Simulation summary

formula; space group; case; functional; remark; result; lab value
KMg6(P3O10)(P2O7)2; P21/m; -; r²SCAN; -; electron band mass 0.49 m₀; -
C13H9ClO4; P21; -; r2SCAN+rVV10 shifted to the HSE06 gap; -; "refractive index along the b axis at 589 nm 1.90; n(589 nm) at 49° from c 1.91; refractive index for 589 nm light polarised at an angle of 37° to the a-axis 2.33"; -
tetragonal AcCmV2O8; I-4m2, tetragonal; -; r²SCAN; -; calculated min. direct gap 2.90 eV; -
orthorhombic ZrGeSeS3; Cmc21, orthorhombic; 300 K; r2SCAN+rVV10; -; "phonon thermal conductivity 9.8 W m-1 K-1; κ_L (isotopically pure) 10 W m-1 K-1; lattice thermal conductivity at a grain size of 100 nm 6.0 W m-1 K-1; lattice component of thermal diffusivity 5.9 mm²/s; isochoric volumetric heat capacity 1.67 MJ/(m³ K); anharmonic phonon linewidth as a percentage of phonon frequency (weighted by heat capacity) 0.80"; -
orthorhombic Mn2GeSe4; Pnma, orthorhombic; 600 K; r²SCAN; -; "50% quantile of the κ_L-weighted phonon frequency distribution for a 100 nm grain size 40 cm^-1; 90% quantile of the κ_L-weighted phonon frequency distribution for a 100 nm grain size 98 cm^-1"; -
triclinic LiV4O10; P1, triclinic; -; r2SCAN+U; -; "effective mass of electrons at an angle of 4° to [110] 1.9 m₀; effective mass of electrons at an angle of 6° to [1−10] 3.7 m₀"; -
monoclinic KSeO2H; P21/m, monoclinic; fixed KSeO2F cell; r²SCAN; -; wavenumber of the lowest-lying optical phonon at the Brillouin zone centre (negative if imaginary) 57.04 cm^-1; -
triclinic C22H32F12N8P2Pd; P-1, triclinic; -; r2SCAN+rVV10; -; calculated min. direct gap 3.75 eV; -
orthorhombic Zr3Rh2PdZnAl2; Amm2, orthorhombic; -; r²SCAN; -; "electric field gradient V_zz at Rh 16.3 ×10²¹ V/m²; EFG asymmetry (Rh) 0.15; electric field gradient V_zz at Pd 6.47 ×10²¹ V/m²; EFG asymmetry (Pd) 0.48; absolute value of eQV_zz/h at the palladium nucleus 103 MHz; highest nuclear quadrupole resonance frequency of palladium 29.8 MHz"; -
LiTiF5; C2/c; -; r²SCAN; -; volume per atom 13 Å³/atom; -
K2CeO3; C2/m; -; r2SCAN shifted to the HSE06 gap; -; "refractive index along c* at a wavelength of 589 nm 1.83; refractive index along the b axis at 589 nm 1.94; real part of the refractive index for E ∥ a at 589 nm 1.95"; -
orthorhombic La12GaSi5; Immm, orthorhombic; -; r2SCAN+rVV10; -; volume per atom 30 Å³/atom; -
Cd2SnO4; Pbam; -; r²SCAN; -; "wavenumber of the lowest-lying optical phonon at the Brillouin zone centre (negative if imaginary) 76.91 cm^-1; mean κ_lat (T = 300 K) 6.991 W m-1 K-1; directionally averaged lattice thermal conductivity at 300 K without isotope scattering 7.067 W m-1 K-1"; -
3R-MoSeS; R3m; -; r2SCAN and r2SCAN+rVV10; -; "max. EO coefficient r_ij 7.01 pm/V; max. electro-optic FOM (n³r) 116 pm/V; maximum electro-optic figure of merit n³r/ε (ε along the field) 17.7 pm/V"; -
tetragonal CePa8; I4/mmm, tetragonal; -; r²SCAN; -; resistivity–mean free path product along the worst axis 5.62 ×10⁻¹⁶ Ω m²; -
monoclinic Zr6Pd5Au; C2/m, monoclinic; -; r²SCAN; -; "interband imaginary permittivity ε″ at 0.5 eV 91; interband imaginary permittivity ε″ at 0.75 eV 62; interband imaginary permittivity ε″ at 1 eV 45; interband imaginary permittivity ε″ at 1.25 eV 29; interband imaginary permittivity ε″ at 1.5 eV 20; interband imaginary permittivity ε″ at 2 eV 12"; -
orthorhombic Ba3SSe2; Immm, orthorhombic; +3% shear, axes [001] and [100]; TASK; -; direction-averaged hole mass m_h (harmonic mean) 0.625 m₀; -
monoclinic SrVOSe2; C2/m, monoclinic; -; r²SCAN; -; "absolute value of eQV_zz/h at the oxygen nucleus 1.25 MHz; highest nuclear quadrupole resonance frequency of oxygen 0.375 MHz"; -
cubic Cu3AsS4; P-43m, cubic; (111)-plane biaxial strain: +1%; mBEEF; -; volume per atom 19 Å³/atom; unstrained Cu3AsS4 (Pmn21): volume = 18.27 Å³/atom (diffraction)
monoclinic IrNi3Ge2Si2; Pm, monoclinic; -2.4% strain applied along the [001] axis; PET-OMat-S (machine-learned potential); -; "E(ε) − E(0) 2.837 meV/atom; uniaxial stress σ (positive in tension) -2.685 GPa"; -
monoclinic Y2FeCrO6; P21/c, monoclinic; -; r²SCAN; -; "Λ at κ_cum/κ_L = 0.5 (r2SCAN phonon BTE, 300 K) 49.1 nm; four-phonon scattering fraction for heat-carrying modes at 300 K from the Boltzmann transport equation with r2SCAN 7.6 %"; -
hexagonal LiBaSb; P63/mmc, hexagonal; 600 K; r2SCAN+rVV10; -; "median phonon mean free path for heat conduction 11 nm; median v_g (heat carriers) 1.8 km/s; thermal-conductivity-weighted median phonon lifetime 6.2 ps"; -
orthorhombic CsY2Br7; Cmmm, orthorhombic; -; HSE06; -; ΔE_f -2.1 eV/atom; -
Ca4Ta6O19; I23; -; r²SCAN; -; "longitudinal e_max 0.99 C m⁻²; maximum longitudinal piezoelectric strain coefficient 31.9 pC/N; highest piezoelectric d constant for shear deformation 55.3 pC/N; magnitude of the piezoelectric charge constant under hydrostatic pressure 0.0 pC/N; largest longitudinal open-circuit electric field per unit uniaxial stress 85.2 mV m/N; highest electromechanical coupling constant K² (thickness mode) 2.4 %"; -
rhombohedral Bi3ScS6; R-3, rhombohedral; neutral sulfur-site vacancy (V_S), 18f site at (0.03, 0.19, 0.88), S-rich conditions; r2SCAN+rVV10; -; E_form 2.3 eV; -
Ag2CuInS4; I-42m; +1.6% biaxial strain in the (001) plane, other dimensions held; r²SCAN; -; "E(ε) − E(0) 4.435 meV/atom; average of the two in-plane principal stresses (tension taken as positive) 1.588 GPa"; -
orthorhombic Sr2Sn; Pnma, orthorhombic; 300 K; r²SCAN; -; "a-axis lattice thermal conductivity 1.0 W m-1 K-1; κ_L,b 1.1 W m-1 K-1; lattice thermal conductivity along the c axis 1.1 W m-1 K-1"; -
In4Se3(010) (Pnnm) on a PrOBr(001) (P4/nmm) substrate; -; -; r2SCAN+rVV10 with HSE06 band edges; 4f levels left out; "VBO (In4Se3 − PrOBr) 2.62 eV; CBO (In4Se3 − PrOBr) -2.14 eV"; -
SrCd2Ge2; I4/mmm; (100) surface, 6.7 Å film; rev-vdW-DF2; doubtful: it includes the strain energy of another functional's geometry; surface energy γ 0.8 J/m²; -
Y7CoCl12; R-3; -; r2SCAN+rVV10 shifted to the HSE06 gap; -; "calculated E_onset − E_g 0.03 eV; direct-transition absorption onset at α = 10 × 10⁴ cm⁻¹ 1.03 eV; α at 589 nm (direct transitions only) 19 per μm; limiting efficiency of a 0.5-micrometre-thick solar cell based on the direct absorption spectrum 24.1 %"; -
rhombohedral Sc3In3WO12; R3, rhombohedral; -; LDA; doubtful: it includes the strain energy of another functional's geometry; ΔE_f -2.9 eV/atom; -
rhombohedral ordered Ga0.375Al0.625P0.875As0.125; R3m, rhombohedral; -; HSE06; -; calculated band gap E_g 2.1 eV; -